First-principles data

1. Ta5Ru [C2/m]: r2SCAN mean energy for a set of vacant lattice sites 2.89 eV
2. Cs6IBr5 [C2/m]: r2SCAN+rVV10 ΔE_hull 46 meV per atom, cohesive energy (E_coh) 3.10 eV per atom, mass per unit volume 3.77 g/cc, heat of formation with spin-orbit effects included -1.967 eV per atom
3. RbK2F3 [Immm]: PBEsol highest phonon frequency at q = 0 for the cell used in the calculation 310.0 cm⁻¹
4. BaSi2O2N2 [Pbcn], Si vacancy, in the growth that favours it most: r2SCAN with HSE06 band edges E_f(q = +4, EF = E_VBM) 2.33 eV, E_f(q = +3, EF = E_VBM) 3.73 eV, E_f(q = +1, EF = E_VBM) 5.86 eV, E_f(q = 0, EF = E_VBM) 7.61 eV, E_f(q = -1, EF = E_VBM) 10.50 eV, E_f(q = -2, EF = E_VBM) 13.51 eV
5. Pb2LiCuS2F2 [P-4m2]: r2SCAN cell volume per atom 17.2 Å^3/atom
6. Y4Sc5Zr2Rh9B16 [P6/mmm]: PBEsol heat of formation -0.85 eV per atom
7. CuRuO4 [Pnc2], (010) surface plane: r2SCAN work function Φ 6.27 eV
8. AuHI [Fmmm]: HSE06 theoretical lowest direct bandgap 3.02 eV, theoretical band gap with SOC 2.14 eV, theoretical lowest direct bandgap including spin-orbit interaction 2.86 eV
9. stannous selenide (SnSe) [P2_1/m], -3% uniaxial strain along [100]: HSE06 theoretical E_gap 0.69 eV [measured: unstrained SnSe (orthorhombic layered (GeS type), Pnma): band gap = 0.8 eV (single crystal, 300 K, optical reflectance)]
10. V2Rh3Ge [Cmmm]: r2SCAN V 3d electron count per atom (filled states) 3.8, normalized first moment of the occupied V 3d projected density of states about EF -2.08 eV, Rh 4d electron count per atom (filled states) 8.3, normalized first moment of the occupied Rh 4d projected density of states about EF -3.29 eV, Ge 4s electron count per atom (filled states) 1.4, normalized first moment of the occupied Ge 4s projected density of states about EF -9.88 eV
11. Mg3Ru5P4 [Pm]: r2SCAN partial DOS of Ru 4d states at EF per eV and Ru atom 0.74, partial DOS of P 3p states at EF per eV and P atom 0.23
12. K2(OH)Br [P2_1/m], (001) surface plane, K termination above Br: r2SCAN outward displacement of the outermost K atoms relative to the slab centre -0.14 Å
13. single-layer SnSe/Tl(0001): r2SCAN+rVV10 unrelaxed work of adhesion 0.521 J/m2, interfacial separation d_int 3.123 Å, contact work function 3.620 eV, VL shift on addition of the two-dimensional layer 0.189 eV
14. CdAlBiTe [R3m], (01-15) surface plane: r2SCAN (remark: may be polar) surface energy per unit area 0.46 J/m2
15. CdZnSi2P4 [I-4]: Boltzmann equation in the hybrid HSE06 wave-like tunneling fraction of κL at 300 K from the Boltzmann transport equation with HSE06 0.55 %, lattice thermal conductivity anisotropy ratio κ_max/κ_min at 300 K (BTE, HSE06) 1.05, HSE06-BTE phonon thermal conductivity at 300 K, minimised over all directions 15.57 W/m-K, mean relative phonon linewidth at 300 K (BTE, HSE06) 0.70 %, direction-averaged lattice thermal conductivity κ_lat at 300 K from the HSE06 phonon BTE 16.12 W/m-K, directionally averaged HSE06 κL at 300 K with 20 nm grains 2.3 W/m-K
16. ordoñezite (zinc antimonate): HSE06 largest eigenvalue of the κl tensor at 300 K (HSE06 + BTE) 19.91 W/m-K
17. LiOsO4 [P2/c]: r2SCAN width of the hyperbolic frequency range 1.21 eV, average interband dielectric loss factor ε″ over the 800–2500 nm band 6.5
18. Sr2Rh2ZnGa [Ibam]: r2SCAN imaginary part of the dielectric constant due to interband transitions at 3 eV 8.5, imaginary part of the dielectric constant due to interband transitions at 5 eV 2.8
19. RbRa2BiO5 [Immm]: r2SCAN heat of formation -1.96 eV per atom
20. scandium orthoniobate (ScNbO4) [Cmc2_1], +0.8% biaxial strain in the (001) plane: PBEsol frequency of the lowest Γ-point optical mode (negative values denote imaginary frequencies) -36.95 cm⁻¹
21. MgCdO2 [R3m]: r2SCAN no 1.999, refractive index for light polarized along the c axis 1.994
22. La3Ga2Se7 [P3]: HSE06 theoretical E_gap 2.17 eV
23. RbRu2(P2O7)2 [P-1]: r2SCAN antiferromagnetic-to-paramagnetic transition temperature 32 K, T_MFA 57 K, θCW 10 K, magnon bandwidth W 32 meV, maximum spin wave speed c_max 6.7 km s⁻¹, velocity of the slowest spin waves 1.1 km s⁻¹
24. Ba2CaB6O12 [R-3c], (0001) surface plane, Ba termination above B3O6, from the bulk band edges: HSE06 surface electron affinity χ -0.19 eV
25. In6P4SbAs [Cm]: GFN1-xTB (tight binding) frequency of the lowest Γ-point optical mode (negative values denote imaginary frequencies) -27.83 cm⁻¹
26. Mn2Pd8Al [C2/m]: r2SCAN magnitude of the Al quadrupole coupling constant 2.74 MHz, max. NQR freq. (Al) 0.778 MHz
27. V2Ru3Ir [P2/m]: r2SCAN total magnetic moment per atom 0.00 μB/atom
28. Sr2In7Ge [P-4m2]: r2SCAN optical reflectivity R at 450 nm 67 %, optical reflectivity R at 550 nm 57 %, optical reflectivity R at 633 nm 57 %, optical reflectivity R at 650 nm 57 %
29. SrCaMnO4 [I4mm]: r2SCAN+U shear modulus of elasticity 89.8 GPa, E 224 GPa, Poisson ratio (ν) 0.25, mass per unit volume 4.81 g/cc, hydrostatic bulk modulus 147 GPa, A^U 0.07
30. BaNiAl [P213]: r2SCAN (remark: metallic, and in good metals electrons carry most of the heat) Pugh's ratio B/G 4.15, longitudinal speed of sound 3.54 km s⁻¹, shear sound velocity 1.51 km s⁻¹, mean acoustic wave velocity 1.71 km s⁻¹, Debye temperature 173 K, minimum lattice thermal conductivity κ_min 0.42 W/m-K
31. LiAcOTe [P4/nmm]: r2SCAN+SOC electronic band gap at the r2SCAN+SOC level 2.56 eV
32. Ca2CeS4 [Pbam]: r2SCAN+SOC VB spin splitting 0.00 meV, spin-splitting parameter α of the valence band 0.00 eV Å, conduction-electron spin splitting 0.00 meV, k-linear conduction-band spin-splitting coefficient 0.00 eV Å